Computed values

HSE06+D3 gives CaSr2Br6 (#12) (+0.75% [001] uniaxial strain) a computed smallest direct gap of 5.477 eV, an energy relative to the unstrained cell of 0.131 meV/atom and a uniaxial stress, positive in tension of 0.207 GPa.
DFT (r2SCAN) predicts that LiCsS (#166) has a computed smallest direct gap of 1.730 eV.
hybrid DFT (HSE06) predicts that BeCd3S3Te (#160) has a computed smallest direct gap of 2.049 eV.
DFT (LDA) gives C6H6S6 (#14) a computed smallest direct gap of 2.242 eV.
DD-r2SCANH predicts that ScBiSe3 (P21/m) has a computed smallest direct gap of 1.864 eV.
DSH predicts that ordered AlP0.5As0.5 (#26) has a computed smallest direct gap of 2.599 eV.
GW (G0W0@r2SCAN) gives AlGeO3 (P-31m) (at 10 GPa) a computed smallest direct gap of 7.012 eV.
hybrid DFT (HSE06) predicts that CdBaO2 (#152) (in the unit cell of BaZnO2) has a computed smallest direct gap of 3.416 eV.
N12-SX predicts that SrHOI (#186) has a computed smallest direct gap of 4.707 eV.
hybrid DFT (HSE06) predicts that GaAl3PAs3 (Amm2) (-1.5% biaxial strain in the (001) plane) has a computed smallest direct gap of 2.074 eV.
DFT (PBEsol) gives NbBiO4 (#15) ((010) in-plane biaxial strain of +1.5%) a computed smallest direct gap of 2.676 eV. As measured, NbBiO4 (P-1) has an optical gap of 3.36 eV (at an unstated temperature, by diffuse reflectance, on a polycrystal).
hybrid DFT (HSE06) gives MgZn2Te3 (C2221) a computed smallest direct gap of 2.473 eV.
DFT (PBEsol) gives URb2O4 (#65) a computed smallest direct gap of 2.086 eV.
BEEF-vdW predicts that Sr4Cl3FAt4 (#121) has a computed smallest direct gap of 3.161 eV.
evGW@r2SCAN predicts that ZrAs2O6F2 (P-3m1) (at 8 GPa) has a computed smallest direct gap of 7.316 eV.
hybrid DFT (HSE06) gives CdPb3Se4 (#139) (2 GPa) a computed smallest direct gap of 0.555 eV.